Table 9. First ionization potential of some elements
Element	IE (eV)
boron	8.30
molybdenum	7.09
hafnium	6.83
silver	7.58
lithium	5.39
rhenium	7.83
tungsten	7.86
arsenic	9.79
europium	5.67
silicon	8.15